Calculated properties

CsAuCl3 (P42/n, tetragonal) was studied in HSE06, where its theoretical electronic band gap equals 2.41 eV.
In the lab, UNBr (P4/nmm) shows a volume of 20.61 Å³/atom (diffraction). uranium nitride bromide (I4/mmm, tetragonal) was studied in r2SCAN+rVV10, where its mean atomic volume equals 23.6 A^3/atom.
ScInN2 (R3m) was studied in MS2, where its theoretical electronic band gap equals 1.29 eV.
Within r2SCAN, L12 Pt3Pb is found to have a G of 47 GPa and a modulus of elasticity of 130 GPa.
Within r2SCAN+D3(BJ), hcp magnesium is found to have an average DOS within approximately ±0.2 eV of the Fermi level of 0.380 states/eV per atom.
Within r2SCAN, LaTh3 (Pm-3m, cubic) is found to have a formation energy from the elements of 0.04 eV atom⁻¹.
Within r2SCAN, B-doped Si (10^20.63 cm⁻³) grown at 900 °C is found to have a log₁₀ of the free-hole density nh in cm⁻³ of 20.63, a log10 dopant solubility [cm^-3] of 19.62 and a supersaturation Δμ of 0.490 eV.
ordered Hf0.5Zr0.5B (P4/mmm, tetragonal) was studied in MACE-MPA-0 (machine-learned potential), where its formation energy from the elements equals -0.41 eV atom⁻¹.
LiLa2SbO6 (C2/m, monoclinic) was studied in r2SCAN, where its ρ equals 6.57 g/cm3 and its cohesive energy of the solid equals 5.76 eV atom⁻¹.
LiTaOF4 (Pnma, orthorhombic) was studied in r2SCAN, where its mean atomic volume equals 17.3 A^3/atom.
FeNiP4 (P21/c) (no spin) was studied in r2SCAN+rVV10, where its ρ equals 5.02 g/cm3, its cohesive energy of the solid equals 4.41 eV atom⁻¹ and its electronic density of states at the Fermi level N(EF) equals 0.145 per eV per atom.
Rb2TeSe4 (C2/m, monoclinic) was studied in r2SCAN, of the electrons alone, at long wavelengths, where its birefringence Δn equals 0.561 and its refractive index equals 2.670.